| Compound | Symmetry | System | Theory | Remark | Result | lab value |
|---|---|---|---|---|---|---|
| AgF2H | P63/mmc, hexagonal | - | LDA | doubtful: it includes the strain energy of another functional's geometry | ΔEf -1.4 eV atom⁻¹ | - |
| ZnWO4 | P2/c, monoclinic | - | r²SCAN | - | energy above hull (E_hull) 0.0 meV/atom; cohesive energy of the solid 5.61 eV atom⁻¹; density ρ 7.91 g cm⁻³; formation enthalpy with spin-orbit coupling -2.131 eV atom⁻¹ | density = 7.8 g/cm³ (experimental density), formation enthalpy = -1231 kJ/mol (298 K, Kubaschewski's thermochemical tables) |
| BiPtSbO6 | P-31c | - | r²SCAN | - | first moment of the normalized bismuth partial phonon density of states 94 cm^-1; first moment of the normalized platinum partial phonon density of states 199 cm^-1; first moment of the normalized antimony partial phonon density of states 234 cm^-1; first moment of the normalized oxygen partial phonon density of states 450 cm^-1 | - |
| AgAlBr3Cl | P1, triclinic | - | r2SCAN + spin-orbit coupling | - | spin splitting of the valence band 8 meV; valence-band linear Rashba/Dresselhaus spin-splitting coefficient 0.10 eV Å; conduction-band spin splitting 0.00 meV | - |
| Tl2GaF8 | C2/m, monoclinic | - | r²SCAN | - | CIE 1976 lightness 19; CIELAB a* 19; CIELAB b* -6; CIELAB chroma C* 20 | - |
| Li2BaMg2Ge2 | R-3m, rhombohedral | - | HSE06 + spin-orbit coupling | - | relaxation-time-normalized electrical conductivity of the undoped crystal at 300 K 4.5 ×10¹⁸ per Ω m s; relaxation-time-normalized electrical conductivity of the undoped crystal at 600 K 8.4 ×10¹⁸ per Ω m s; relaxation-time-normalized electrical conductivity of the undoped crystal at 900 K 13 ×10¹⁸ per Ω m s | - |
| Cs4B2S5 | Cm, monoclinic | - | r2SCAN+rVV10 | - | theoretical E_gap 2.0 eV | - |
| ScCo3Si2 | P6/mmm, hexagonal | - | r²SCAN | - | bulk modulus B0 195 GPa | - |
| La4IrSn | P21/m, monoclinic | - | r²SCAN | - | magnetization M 0.0 Bohr magnetons per atom | - |
| Fe3AlB4 | Pmmm | - | OFR2 | - | DOS near EF (about ±0.2 eV) 0.357 states/eV per atom; spin polarization around the Fermi energy -24.63 %; largest atomic spin magnetic moment 1.259 μ_B | - |
| K3InBr4 | I4/mmm, tetragonal | - | r2SCAN+rVV10 shifted to the HSE06 gap | - | direct-transition absorption onset at α = 1 × 10⁴ cm⁻¹ 3.00 eV; theoretical onset energy in excess of the band gap Eg 0.02 eV; direct-transition absorption onset at α = 10 × 10⁴ cm⁻¹ 3.20 eV; direct optical absorption coefficient α at λ = 589 nm 0.00 per μm; ideal solar conversion efficiency of a 0.5 micron thick PV cell without phonon-assisted absorption 4.5 % | - |
| Hf2TiSnS8 | C2/m, monoclinic | 2D sheet, thickness of 2 layers | optB88-vdW | - | cleaving energy 0.4 J/m² | - |
| K2MgU2Te6 | C2/m, monoclinic | - | r2SCAN+rVV10 | - | average Bader charge of K 0.80 e; average Bader charge of Mg 1.65 e; average Bader charge of U 1.77 e; average Bader charge of Te -1.13 e | - |
| EuMg2Sb2 | P-3m1, trigonal | - | SCAN+rVV10 | - | DOS near EF (about ±0.4 eV) 1.248 states/eV per atom; spin polarization around the Fermi energy 99.29 %; largest atomic spin magnetic moment 6.654 μ_B | - |
| C12H14N2O8S2 | P21/c, monoclinic | - | r2SCAN+rVV10 shifted to the HSE06 gap | - | direct-transition absorption onset at α = 1 × 10⁴ cm⁻¹ 4.77 eV; theoretical onset energy in excess of the band gap Eg 0.08 eV; direct-transition absorption onset at α = 10 × 10⁴ cm⁻¹ 5.63 eV; direct optical absorption coefficient α at λ = 589 nm 0.00 per μm; ideal solar conversion efficiency of a 0.5 micron thick PV cell without phonon-assisted absorption 0.0 % | - |
| glassy 76Al2O3·24Y2O3 | - | - | r²SCAN | a learned potential made the glass | static relative permittivity εr 11.287 | - |